First-principles data

HSEsol+SOC predicts that Cd<sub>5</sub>Se<sub>3</sub>Te<sub>2</sub> (R3m, #160) has a computed band gap of 0.56 eV. As measured, CdSe0.6Te0.4 (hexagonal, P63mc) has a band gap of 1.55 eV (film, optical absorption).
r2SCAN+rVV10 gives C9H8O4 (P-1) a m*<sub>h</sub> (6° off [1−1−1]) of 7.0 m0, a m*<sub>h</sub> (19° off [110]) of 26 m0 and a m*<sub>h</sub> (23° off [1−11]) of 42 m0.